## cubic ReO₃, at 10 GPa
rev-vdW-DF2 results
volume: 13 Å³ per atom
expt.: ReO3 (Pm-3m) at ambient pressure: volume = 13.02 Å³/atom (diffraction)

## KRhS₂ [R3̄m]
PBE results
volume: 20 Å³ per atom

## Ba₂SrZr₂Nb₂O₁₂ [R3̄m]
PBEsol results
volume: 14 Å³ per atom

## SnGe₃ [P3m1]
PBEsol results
volume: 26 Å³ per atom

## HI [P-421c]
r2SCAN+rVV10 results
volume: 28 Å³ per atom
expt.: HI (C2/c): volume = 28.91 Å³/atom (diffraction)

## KAg₂FeV₂O₈ [P3̄]
r2SCAN+U results
volume: 14 Å³ per atom

## anti-CdCl2-type Cs₂O [R3̄m], at 3 GPa
LDA results
volume: 26 Å³ per atom
expt.: Cs2O (R-3m) at ambient pressure: volume = 33.10 Å³/atom (diffraction)

## MgHgZn₂Te₄ [P4̄m2], -0.75% uniaxial strain along [100]
r2SCAN results
volume: 31 Å³ per atom

## NaCa₂SbTe₄ [Cm]
r2SCAN results
volume: 32 Å³ per atom

## HfSiC2 [P-4m2]
SCAN results
volume: 13 Å³ per atom

## CoAl₂O₄ [Fd3̄m]
r2SCAN+U results
volume: 10 Å³ per atom

## Ce₂W₉O₂₈ [I4/mmm]
r2SCAN results
volume: 13 Å³ per atom

## CoNi₈In₅ [Amm2]
r2SCAN results
volume: 15 Å³ per atom

## zircon-type LuVO4 [I41/amd]
LDA results
volume: 12 Å³ per atom
expt.: volume = 12.80 Å³/atom (298 K, diffraction)

## BeAl₂SeS₃ [Imm2]
PBE results
volume: 17 Å³ per atom

## AgAl₆ [R3̄]
EAM (force field) results
volume: 17 Å³ per atom